HSE06 run on Ba3Si6O12N2 (P-3, No. 147) finished: computed Eg^dir = 6.61 eV
HSE06 run on C15H16Cl4S2Sn (C2/c, No. 15) finished: computed Eg^dir = 2.64 eV, computed Eg^SOC = 2.55 eV, computed Eg^dir (with SOC) = 2.65 eV
HSE06 run on AuTlTe2 (P4/mbm, No. 127) finished: computed Eg^dir = 0.98 eV, computed Eg^SOC = 0.15 eV, crystal density = 8.13 g/cm^3, ΔE vs. competing phases = -4 meV per atom
HSE06 run on SnCaN2 (R-3m, No. 166) finished: computed Eg^dir = 2.83 eV, computed Eg^SOC = 2.77 eV, computed Eg^dir (with SOC) = 2.83 eV [experimental value: band gap = 2.3 eV (UV-vis diffuse reflectance)]
HSE06 run on beta-sodium gallate finished: computed Eg^dir = 4.66 eV, computed Eg^SOC = 4.65 eV
HSE06 run on PdSrBN (P4/nmm, No. 129) finished: computed Eg^dir = 0.74 eV, computed Eg^SOC = 0.23 eV, computed Eg^dir (with SOC) = 0.73 eV
HSE06 run on HfCu4Te4 (I-42m, No. 121) finished: computed Eg^dir = 2.24 eV, computed Eg^SOC = 1.87 eV, computed Eg^dir (with SOC) = 2.14 eV
HSE06 run on HgMg4S5 (I-4, No. 82) finished: computed Eg^dir = 3.48 eV, computed Eg^SOC = 3.45 eV
HSE06 run on InBiSr2S5 (Cmc21, No. 36) finished: computed Eg^dir = 2.73 eV, computed Eg^SOC = 2.00 eV, computed Eg^dir (with SOC) = 2.40 eV
r²SCAN run on InZn3KSe5 (P212121, No. 19) finished: computed Eg^dir = 1.40 eV
HSE06 run on Rb3InBr6 (P21/c) finished: computed Eg^dir = 4.21 eV, computed Eg^SOC = 4.02 eV
HSE06 run on Cu2FrICl2 (P21/m, No. 11) finished: computed Eg^dir = 3.42 eV, computed Eg^SOC = 3.35 eV, computed Eg^dir (with SOC) = 3.35 eV
HSE06 run on Ba2FeScO5 (P21/m) finished: computed Eg^dir = 4.02 eV
HSE06 run on C18H18N4O4 (P-1, No. 2) finished: computed Eg^dir = 3.43 eV, computed Eg^SOC = 3.40 eV
HSE06 run on calcium selenate (I41/a, No. 88) finished: computed Eg^dir = 5.86 eV, computed Eg^SOC = 5.82 eV
HSE06 run on NaKRbAs (P-3m1, No. 164) finished: computed Eg^dir = 0.74 eV, computed Eg^SOC = 0.67 eV
r²SCAN run on GaScO3 (R-3, No. 148) finished: computed Eg^dir = 4.98 eV
HSE06 run on Ta2SrBa3O9 (P-3m1, No. 164) finished: computed Eg^dir = 5.06 eV, computed Eg^SOC = 4.88 eV, computed Eg^dir (with SOC) = 4.98 eV
r²SCAN run on NiSr2O3 (Immm, No. 71) finished: computed Eg^dir = 0.66 eV
HSE06 run on InMnBiO6 (P-31c, No. 163) finished: computed Eg^dir = 2.75 eV, computed Eg^SOC = 2.77 eV
G0W0@r²SCAN run on YNaTe4O10 (P42/nbc, No. 133), r²SCAN-relaxed geometry finished: computed Eg^dir = 5.35 eV
HSE06 run on UNaBrCl4 (C2/m, No. 12) finished: computed Eg^dir = 3.13 eV
r²SCAN+rVV10 run on ThCs2Br4Cl2 (C2/m, No. 12) finished: computed Eg^dir = 4.55 eV, computed Eg^SOC = 4.46 eV
HSE06 run on PaLaLiN3 (Cmcm, No. 63) finished: computed Eg^dir = 2.59 eV, computed Eg^SOC = 1.80 eV, computed Eg^dir (with SOC) = 2.31 eV
HSE06 run on ScBiTe3 (R3m, No. 160) finished: computed Eg^dir = 1.44 eV
r²SCAN+rVV10 run on Pu3K3TeS8 (R-3m, No. 166) finished: computed Eg^dir = 0.77 eV, computed Eg^SOC = 0.55 eV
r²SCAN run on Zn3CrN4 (Pmn21) finished: computed Eg^dir = 1.72 eV
r²SCAN+rVV10 run on Cs2PoO3 (P-3, No. 147) finished: computed Eg^dir = 3.81 eV, computed Eg^SOC = 3.57 eV
HSE06 run on Tl3AtBr2 (Immm, No. 71) finished: computed Eg^dir = 2.25 eV, computed Eg^SOC = 1.77 eV, computed Eg^dir (with SOC) = 1.79 eV
HSE06 run on strontium tellurite (C2/m, No. 12) finished: computed Eg^dir = 4.14 eV, crystal density = 4.62 g/cm^3, ΔE vs. competing phases = 6 meV per atom [experimental value: SrTeO3 (phase not stated): density = 4.82 g/cm³]
HSE06 run on FeSe2O5 (Pbcn, No. 60) finished: computed Eg^dir = 2.88 eV
HSE06 run on CrPoI (P21/m, No. 11) finished: computed Eg^dir = 1.35 eV